Calculated properties

Q: What does r²SCAN+rVV10 give for YCoSi2 (space group Cmcm)?
A: The density is 5.30 g cm⁻³, the formation energy ΔE_cp relative to the most competing phases is -3 meV/atom, the atomization energy per atom is 5.51 eV atom⁻¹ and the density of states at the Fermi level is 0.44 per eV per atom.

Task: estimate the r2SCAN result for Mg3SiS4Br2 (space group P-1).
Answer: density 2.97 g cm⁻³ and atomization energy per atom 3.84 eV atom⁻¹

Task: estimate the r²SCAN+U result for MgCoFe4O8 (space group C2/m).
Answer: density 4.89 g cm⁻³ and formation energy ΔE_cp relative to the most competing phases -2 meV/atom

Q: What does PBEsol give for ordered NaI0.75Cl0.25 (space group Pm-3m)?
A: The density is 3.438 g cm⁻³, the mean nearest-neighbor separation is 3.131 angstrom, the lattice parameter a is 6.261 angstrom, the average nearest-neighbor distance around Cl (CN = 6) is 3.131 angstrom and the average nearest-neighbor distance around I (CN = 6) is 3.131 angstrom.

Q: What does r2SCAN give for LuTe (space group P-6m2)?
A: The density is 9.03 g cm⁻³ and the density of states at the Fermi level is 0.377 per eV per atom.

Task: estimate the PBE result for NaEuGdF6 (space group P3).
Answer: density 5.92 g cm⁻³, formation energy ΔE_cp relative to the most competing phases -22 meV/atom and atomization energy per atom 5.22 eV atom⁻¹

Q: What does r2SCAN give for Nd2Ge2O7 (space group C2/m)?
A: The density is 5.38 g cm⁻³ and the formation energy ΔE_cp relative to the most competing phases is 37 meV/atom.
As measured, Nd2Ge2O7 (phase not stated) has a density of 6.16 g/cm³.

Task: estimate the r2SCAN result for Re2Be4C3 (space group P63/mmc).
Answer: density 9.91 g cm⁻³, formation energy ΔE_cp relative to the most competing phases 257 meV/atom, atomization energy per atom 5.92 eV atom⁻¹ and density of states at the Fermi level 0.25 per eV per atom

Q: What does r²SCAN+rVV10 give for RbF (space group Amm2)?
A: The density is 4.40 g cm⁻³ and the atomization energy per atom is 3.73 eV atom⁻¹.
Experiment gives RbF (Fm-3m) a cohesive energy of 717 kJ/mol (heats of formation). Experiment gives RbF (NaCl structure, Fm-3m) a density of 3.8665 g/cm³.

Q: What does r²SCAN+rVV10 give for TeSeO4 (space group P21)?
A: The density is 5.32 g cm⁻³ and the atomization energy per atom is 3.67 eV atom⁻¹.
Experiment gives TeSeO4 (Cc) a density of 4.927 g/cm³ (X-ray diffraction).

Task: estimate the r2SCAN result for inverse spinel CuFe2O4 (space group Imma).
Answer: density 5.42 g cm⁻³, formation energy ΔE_cp relative to the most competing phases 24 meV/atom and atomization energy per atom 4.91 eV atom⁻¹
Measurements on CuFe2O4 (spinel) find a density of 5.42 g/cm³ (293 K).

Q: What does PBEsol give for NaInO2 (space group R-3m)?
A: The density is 5.680 g cm⁻³, the mean nearest-neighbor separation is 2.263 angstrom, the lattice parameter a is 3.239 angstrom, the unit cell dimension c is 16.39 angstrom and the mean distance between the indium site and the 6 closest atoms is 2.204 angstrom.
Experimentally, NaInO2 (R-3m) has a = 3.235 Å (rhombohedral delafossite, hexagonal setting).